DFT results

GaAsP (43.75% P)/AlGaAs (93.75% Al) interface, coherently strained to (001)-oriented Al0.6875Ga0.3125As by HSE06 with spin–orbit coupling → CBO (Al0.9375Ga0.0625As − GaAs0.5625P0.4375) -0.094 eV, VBO (GaAs0.5625P0.4375 − Al0.9375Ga0.0625As) 0.435 eV, calculated bandgap of GaAs0.5625P0.4375 1.644 eV, calculated bandgap of Al0.9375Ga0.0625As 1.984 eV
orthorhombic B1 Cu1 Rh1 [Fdd2] by r2SCAN → net magnetization 0.00 μ_B/atom
Ta2NbTe6 [C2/m] by r2SCAN+rVV10 → Ta 5d electron count per atom (filled states) 4.1, band center ε_5d − EF of occupied Ta states -2.55 eV, Nb 4d electron count per atom (filled states) 4.4, band center ε_4d − EF of occupied Nb states -2.21 eV, Te 5s electron count per atom (filled states) 1.8, band center ε_5s − EF of occupied Te states -11.33 eV
kilchoanite (Ca3Si2O7) by r2SCAN → na 1.678, refractive index for light polarized along the b axis 1.675, nc 1.674 [lab value: refractive index = 1.647 (kilchoanite, at 589 nm, least principal value), refractive index = 1.65 (kilchoanite, at 589 nm, greatest principal value)]
4H-SiC [P63mc], Fe_C, site 2a at 0 0 0.19 by DD-RSH-CAM → ZPL energy for electron capture by the +2 charge state 1.76 eV, lattice relaxation energy for electron capture by the +2 charge state 0.40 eV, average phonon energy ⟨ħω⟩ for electron trapping at a defect of charge +2 67 meV, lower bound on the Huang–Rhys factor S for electron capture in charge state +2 6.0, classical electron capture barrier ΔEb (initial charge +2) 1.17 eV, photoluminescence peak energy for radiative recombination of a conduction-band electron with the defect in charge state +2 1.36 eV
rhombohedral Ba2 Nb1 O6 Tl1 [R-3m] by HSE06 → calculated direct band gap 4.06 eV, mass per unit volume 7.09 g/cm³, decomposition energy ΔEd (compound minus competing phases) 95 meV atom⁻¹
KAgBr2 [P4/nmm] by r2SCAN (remark: without LO-TO splitting) → highest phonon wavenumber at q = 0 (without LO–TO splitting) 168 cm⁻¹
Ba2Sr2As2O [I4/mmm] by r2SCAN → volume per atom 29.8 A^3/atom
V2Ir3Ag [P4/mmm] by PET-OMAD-S (machine-learned potential) → lowest optical phonon frequency at Γ (imaginary shown as negative) 57.15 cm⁻¹
FePd3Cu [Cmcm] by r2SCAN → site-resolved magnetic moment (Fe) 3.49 μ_B, site-resolved magnetic moment (Cu) 0.05 μ_B
triclinic Mo1 O12 Se3 Y2 [P-1] by r2SCAN → mass per unit volume 4.92 g/cm³, decomposition energy ΔEd (compound minus competing phases) -20 meV atom⁻¹, cohesive energy Ec 5.15 eV per atom
BiSe2 [C2/m], Bi vacancy by r2SCAN+rVV10 with HSE06 band edges (remark: further charges may be stable) → transition level (1+/3-) above Ev 0.65 eV, transition level (1+/3-) below Ec 0.38 eV
Ca3Cr2O8 [C2] by r2SCAN+U → enthalpy of formation -2.62 eV per atom
monoclinic B1 K1 O8 P2 Sr1 [Cc] by r2SCAN → average electron effective mass 0.55 m₀
rhombohedral Pt2 Te3 [R-3m] by r2SCAN+D4 → shear elastic modulus 35 GPa, E 89 GPa
BaCu2Al [R-3m], +2.25% uniaxial strain along [0001] by PBEsol → lowest optical phonon frequency at Γ (imaginary shown as negative) 53.03 cm⁻¹
tetragonal Al1 P1 S4 [I-4] by r2SCAN → maximum Pockels coefficient r_max 3.23 pm/V, max. electro-optic FOM (n³r) 33.3 pm/V, largest electro-optic n³r normalised to the permittivity along the field 4.86 pm/V
tetragonal Ga1 Mn1 V1 [I4mm] by HSE06 → enthalpy of formation 0.30 eV per atom
trigonal ordered Ge0.125Si0.875O2 [P3121], holes in the valence band by r2SCAN with spin–orbit coupling (remark: The holes are so heavy that they may hop rather than move in bands, which the calculation assumes) → maximum power factor divided by relaxation time at 300 K 3.9 ×10¹⁰ W/(m K² s), maximum power factor divided by relaxation time at 600 K 6.2 ×10¹⁰ W/(m K² s), maximum power factor divided by relaxation time at 900 K 7.1 ×10¹⁰ W/(m K² s)
tetragonal Al2 Eu1 Pd1 Pt1 [P4/nmm] by r2SCAN → D(EF) with spin-orbit interaction 0.83 per eV per atom
tetragonal Ag1 Ga1 Te2 [P-4m2], holes in the valence band by HSE06 with spin–orbit coupling → thermoelectric power at 900 K and a carrier density of 1e+18 cm⁻³ -103 uV/K, thermoelectric power at 900 K and a carrier density of 1e+19 cm⁻³ 281 uV/K, thermoelectric power at 900 K and a carrier density of 1e+20 cm⁻³ 223 uV/K, thermoelectric power at 900 K and a carrier density of 1e+21 cm⁻³ 104 uV/K
LiRhO2 (10-14) deposited on BaSnO3 (100) by r2SCAN+rVV10 → ideal work of separation (W_sep) 2.61 J m-2, closest atomic contact across the interface 2.07 angstrom, interface dipole 0.166 eV
hexagonal ReB2 [P63/mmc] by r2SCAN+rVV10 → volume per atom 9.0 A^3/atom [lab value: volume = 9.08 Å³/atom (diffraction)]
SrSb2 [P21/m], (010) surface, 10.8 Å film by HSE06 → calculated bandgap energy 0.00 eV